With r²SCAN+rVV10, we obtain for C10H23NOZn (space group No. 2) a V/N of 8 Å³ per atom. Experimentally, it has a volume of 8.55 Å³/atom (100 K, diffraction).
With DFT-r2SCAN, we obtain for Ru2ZnSb (space group No. 225) an electronic density of states at the Fermi level N(EF) of 0.30 per eV per atom.
Calculations on TiRh3 (space group No. 221) (uniaxially strained by +3% along [111], zero transverse strain) with DFT-PBEsol (remark: without LO-TO splitting) yield a top zone-centre optical mode of 225 cm^-1.
Calculations on CaLaAl (space group No. 166) with DFT-r2SCAN yield a Drude plasma energy ħΩ_p of 0.76 eV, an RMS Fermi velocity of 2.55 ×10⁵ m/s, an electrical resistivity times electron MFP of 243 ×10⁻¹⁶ Ω m², a smallest intraband plasma frequency of 0.53 eV, a maximum plasma frequency of 1.08 eV and a resistivity × MFP along the best axis of 124 ×10⁻¹⁶ Ω m².
Calculations on amorphous Si95H5 at 2.312 g/cm³ with r²SCAN+rVV10 (remark: a learned potential made the glass) yield a hydrostatic pressure of 1.5 GPa.
With DFT-r2SCAN, we obtain for BaBiO(BO3) (space group No. 12) (calculated at 300 K) a median heat-carrier MFP of 14 nm, a median group speed of heat-conducting phonon modes of 1.9 km s⁻¹ and a thermal-conductivity-weighted median phonon lifetime of 6.2 ps.
Calculations on SrAg2GeSe2S2 (space group No. 5) with DFT-r2SCAN yield a mean optical dielectric constant of 6.63.
Calculations on zinc-blende AlP (space group F-43m) (at 600 K) with DFT-r2SCAN yield a 3rd-order/2nd-order force ratio in percent for thermal displacements with classical statistics of 22, a four-phonon percentage of the total scattering rate of heat-carrying phonons of 16 and a Wigner coherence term as a percentage of total κL of 1.
With PET-OMat-S (machine-learned potential), we obtain for IrCoNi2Al4 (space group No. 38) a lowest ω_opt(Γ) (< 0 if imaginary) of 118.1 cm^-1.
Calculations on a (110)-oriented surface of Ni2Ge3O8 (space group No. 12) (slab thickness = 9.8 Å) with DFT-PBEsol yield a largest local magnetic moment (spin contribution) of 1.558 Bohr magnetons.
Calculations on tetragonal CHN (pressure: 0.5 GPa) with DFT-r2SCAN yield a calculated minimum direct band gap of 7.424 eV.
Calculations on VB2F8 (space group C2/m) with rev-vdW-DF2 yield a total magnetic moment per atom of 0.3 μB per atom.
With DFT-r2SCAN, we obtain for La2Ga2Sn (space group P4/mbm) a ratio of absorption cross-section to particle volume for a small sphere suspended in water at wavelengths of 400 to 700 nm of 14 μm²/μm³ and a ratio of absorption cross-section to particle volume for a small sphere suspended in water at wavelengths of 700 to 1350 nm of 4.5 μm²/μm³.
With OFR2, we obtain for Hg3ZnS2Te2 (space group No. 156) (+1.2% biaxial strain parallel to (0001)) a strain energy Es of 1.978 meV/atom and an average in-plane normal stress (+ tensile, − compressive) of 0.976 GPa.
Calculations on a (001)-oriented surface of CaMgGe (space group No. 62) (top layer Ca, then Ge) with DFT-r2SCAN yield a surface formation energy of 0.9 J/m2.
Calculations on K3AsP2 (space group No. 15) (+0.8% strain applied along the [100] axis) with optPBE-vdW yield a V/N of 33 Å³ per atom.
With r²SCAN+U, we obtain for NiGeO3 (space group No. 14) a V/N of 11 Å³ per atom.
Calculations on magnesium metagermanate ilmenite (-1% strain applied along the [1-100] axis) with DD-RSH-CAM yield a calculated minimum direct band gap of 7.943 eV. As measured, unstrained MgGeO3 (Pbca) has an optical gap of 5.68 eV (polycrystal, 295 K, diffuse reflectance).
Calculations on Sr3GeN3 (space group No. 148) with HSE06 + SOC yield a S (undoped, 600 K) of -83 μV/K and a S (undoped, 900 K) of -88 μV/K.
Calculations on La6InSn (space group No. 123) with DFT-r2SCAN yield an average QTAIM charge of La of 0.60 e, an average QTAIM charge of In of -1.77 e and an average QTAIM charge of Sn of -1.85 e.
Calculations on Sr2PdPtO6 (space group P312) with DFT-r2SCAN yield an ε∞ (isotropic average) of 4.625 and an isotropically averaged refractive index n(λ → ∞) of 2.151.
With DFT-r2SCAN, we obtain for Hf2AlGe3 (space group No. 38) a wavelength of the dip in R(λ) of 650 nm and a reflectance R(λ_dip) of 50 %.
With DFT-r2SCAN, we obtain for La6RhO12 (space group No. 148) an E_f of -3.1 eV atom⁻¹.
With DFT-r2SCAN, we obtain for yttrium hafnate (space group No. 40) (non-spin-polarized) a mass per unit volume of 7.59 g/cm³ and a cohesion energy of 7.55 eV atom⁻¹.